{"compound": "orthorhombic PdCuO2", "space_group": "Pmmm", "method": "r2SCAN meta-GGA", "largest atomic moment [μB]": 0.51, "magnetisation [T]": 0.00, "size of the spin polarisation at Fermi level [%]": 0.00, "lead of parallel spins over the best other order [meV per magnetic atom]": -32}
{"compound": "monoclinic RbN", "space_group": "C2/m", "method": "r2SCAN meta-GGA", "largest atomic moment [μB]": 0.13, "magnetisation [T]": 0.00, "size of the spin polarisation at Fermi level [%]": 0.00, "lead of parallel spins over the best other order [meV per magnetic atom]": -9}
{"compound": "monoclinic calcium iridate (CaIrO3)", "space_group": "P2_1/m", "method": "r2SCAN meta-GGA", "largest atomic moment [μB]": 0.46, "magnetisation [T]": 0.20, "size of the spin polarisation at Fermi level [%]": 84, "lead of parallel spins over the best other order [meV per magnetic atom]": 6, "lab value": "CaIrO3 (Cmcm): saturation moment per atom 0.008 μB (polycrystal, 5 K, SQUID magnetometry)"}
{"compound": "V5CAs3", "space_group": "P63/mcm", "method": "r2SCAN meta-GGA", "largest atomic moment [μB]": 0.93, "magnetisation [T]": 0.00, "size of the spin polarisation at Fermi level [%]": 0.00, "lead of parallel spins over the best other order [meV per magnetic atom]": -16}
{"compound": "cubic AlNi2O4", "space_group": "Fd-3m", "method": "r2SCAN meta-GGA", "remark": "the magnetic order is undecided", "largest atomic moment [μB]": 1.34, "magnetisation [T]": 0.53, "size of the spin polarisation at Fermi level [%]": 100, "lead of parallel spins over the best other order [meV per magnetic atom]": 3}
{"compound": "monoclinic Zr5LaN8", "space_group": "P2_1/m", "method": "r2SCAN meta-GGA", "remark": "the magnetic order is undecided", "largest atomic moment [μB]": 0.26, "magnetisation [T]": 0.05, "size of the spin polarisation at Fermi level [%]": 41, "lead of parallel spins over the best other order [meV per magnetic atom]": 0.0}
{"compound": "tetragonal TcPbO3", "space_group": "I4/mcm", "method": "r2SCAN meta-GGA", "largest atomic moment [μB]": 1.52, "magnetisation [T]": 0.00, "lead of parallel spins over the best other order [meV per magnetic atom]": -315}
{"compound": "rhombohedral cobalt monocarbide (CoC)", "space_group": "R-3m", "method": "r2SCAN+rVV10", "remark": "the magnetic order is undecided", "largest atomic moment [μB]": 1.94, "magnetisation [T]": 1.00, "size of the spin polarisation at Fermi level [%]": 39, "lead of parallel spins over the best other order [meV per magnetic atom]": 0.0}
{"compound": "monoclinic V2LaKO6", "space_group": "C2", "method": "r2SCAN+U", "largest atomic moment [μB]": 0.74, "magnetisation [T]": 0.00, "lead of parallel spins over the best other order [meV per magnetic atom]": -16}
{"compound": "rhombohedral MnNiF6", "space_group": "R-3", "method": "r2SCAN+U", "largest atomic moment [μB]": 2.56, "magnetisation [T]": 0.64, "lead of parallel spins over the best other order [meV per magnetic atom]": 5, "lab value": "saturation moment per atom 0.569 μB (LiSbF6 type, 4.2 K, magnetization vs 1/H)"}
{"compound": "Li2CoO2", "space_group": "P-3m1", "method": "r2SCAN+U+rVV10", "largest atomic moment [μB]": 2.63, "magnetisation [T]": 0.00, "lead of parallel spins over the best other order [meV per magnetic atom]": -0.7}
{"compound": "NiAlO2(OH)2", "space_group": "Pmc21", "method": "r2SCAN+U", "remark": "the magnetic order is undecided", "largest atomic moment [μB]": 1.00, "magnetisation [T]": 0.00, "lead of parallel spins over the best other order [meV per magnetic atom]": -1}
{"compound": "triclinic Ag7CmNbV7O8F32", "space_group": "P1", "method": "r2SCAN meta-GGA", "remark": "the magnetic order is undecided", "largest atomic moment [μB]": 6.44, "magnetisation [T]": 0.14, "lead of parallel spins over the best other order [meV per magnetic atom]": 0.0}
{"compound": "orthorhombic vanadium(III) orthophosphate", "space_group": "Cmcm", "method": "r2SCAN+U", "largest atomic moment [μB]": 1.52, "magnetisation [T]": 0.00, "lead of parallel spins over the best other order [meV per magnetic atom]": -22, "lab value": "ordered moment 0.8 μB (for V, at 2 K, by neutron diffraction, on a powder)"}
{"compound": "orthorhombic SnCoMgS3", "space_group": "Pnma", "method": "r2SCAN meta-GGA", "largest atomic moment [μB]": 2.29, "magnetisation [T]": 0.00, "lead of parallel spins over the best other order [meV per magnetic atom]": -89.3}
{"compound": "monoclinic HfSc5C4", "space_group": "C2/m", "method": "r2SCAN meta-GGA", "largest atomic moment [μB]": 0.09, "magnetisation [T]": 0.08, "size of the spin polarisation at Fermi level [%]": 33}
{"compound": "hexagonal tantalum metal (Ta)", "space_group": "P6/mmm", "method": "r2SCAN meta-GGA", "remark": "the magnetic order is undecided", "largest atomic moment [μB]": 0.07, "magnetisation [T]": 0.02, "size of the spin polarisation at Fermi level [%]": 6, "lead of parallel spins over the best other order [meV per magnetic atom]": 0.2}
{"compound": "rhombohedral trivanadium heptaoxide (V3O7)", "space_group": "R3m", "method": "r2SCAN+U", "remark": "the magnetic order is undecided", "largest atomic moment [μB]": 0.63, "magnetisation [T]": 0.03, "lead of parallel spins over the best other order [meV per magnetic atom]": 0.0}
{"compound": "triclinic nickel(II) metavanadate", "method": "r2SCAN+U+rVV10", "remark": "the magnetic order is undecided", "largest atomic moment [μB]": 1.66, "magnetisation [T]": 0.24, "lead of parallel spins over the best other order [meV per magnetic atom]": -1}
{"compound": "triclinic NbInTe3", "space_group": "P-1", "method": "r2SCAN+rVV10", "remark": "the magnetic order is undecided", "largest atomic moment [μB]": 0.38, "magnetisation [T]": 0.03, "size of the spin polarisation at Fermi level [%]": 16, "lead of parallel spins over the best other order [meV per magnetic atom]": 0.0}
{"compound": "monoclinic Mn2CoO5", "space_group": "Cc", "method": "r2SCAN+U", "largest atomic moment [μB]": 2.58, "magnetisation [T]": 0.43, "lead of parallel spins over the best other order [meV per magnetic atom]": -43}
{"compound": "monoclinic Cu8Sr8BrF31", "space_group": "Cm", "method": "r2SCANh", "remark": "the magnetic order is undecided", "largest atomic moment [μB]": 0.81, "magnetisation [T]": 0.00, "lead of parallel spins over the best other order [meV per magnetic atom]": -1}
{"compound": "HfWO4", "space_group": "Cmmm", "method": "r2SCAN+rVV10", "remark": "the magnetic order is undecided", "largest atomic moment [μB]": 0.93, "magnetisation [T]": 0.32, "lead of parallel spins over the best other order [meV per magnetic atom]": -3}
{"compound": "tetragonal Cu2SiO4", "space_group": "P4_2/mcm", "method": "r2SCAN+U", "largest atomic moment [μB]": 0.68, "magnetisation [T]": 0.00, "lead of parallel spins over the best other order [meV per magnetic atom]": -13}